r2SCAN gives Co₃Si (Pm3̄m) (spins antiparallel between neighbouring (111) planes) a calculated band-gap energy of 0.00 eV. Measurements on Co3Si (phase not stated) find a band gap of 0 eV (metallic, no gap). HSE06 gives AcCrO₄ (I4₁/amd) a calculated band-gap energy of 2.29 eV. r²SCAN+rVV10 predicts that C₈H₁₆N₂NiS₂ (C2/c) has a calculated band-gap energy of 1.92 eV. HSE06 gives InRhRuTi (F4̄3m) a calculated band-gap energy of 0.00 eV. r2SCAN predicts that Ca₂O₆PtY (P2₁/c) has a calculated band-gap energy of 0.00 eV. r²SCAN+SOC gives a (100)-oriented surface of Ag₂AuIn (I4/mmm) (6.1 Å thick film) a calculated band-gap energy of 0.00 eV. r2SCAN predicts that N₄Sr₄Ti (P1̄) has a calculated band-gap energy of 1.42 eV. HSE06 gives B₂₄Be₂C (C222) a calculated band-gap energy of 3.25 eV. r²SCAN+rVV10 predicts that AsPo2 (P21/c) has a calculated band-gap energy of 0.00 eV. r²SCAN+rVV10 predicts that F₃Sb (C2/m) has a calculated band-gap energy of 4.51 eV. In the lab, F3Sb (Ama2) shows an optical gap of 4.3 eV (UV-vis-NIR absorption edge). HISS predicts that C49 TiSi2 (Cmcm) (-2% biaxial strain in the (100) plane) has a calculated band-gap energy of 0.00 eV. In the lab, unstrained TiSi2 (C49, Cmcm) shows a band gap of 0 eV (metallic, no gap). HSE06 gives O₆RuSrTa (P312) a calculated band-gap energy of 2.87 eV. r2SCAN gives a freestanding sheet of Hf₄Se₁₀Zr (under an in-plane biaxial strain of +1.5%) a calculated band-gap energy of 1.17 eV. PBEsol predicts that Ba₂O₃Sr (Immm) (-3% uniaxial deformation along [010]) has a calculated band-gap energy of 1.71 eV. r²SCAN+SOC gives AuGaZr (P6₃mc) a calculated band-gap energy of 0.00 eV. r²SCAN+U predicts that KNaV₄O₉·2H₂O (C2/c) has a calculated band-gap energy of 2.20 eV.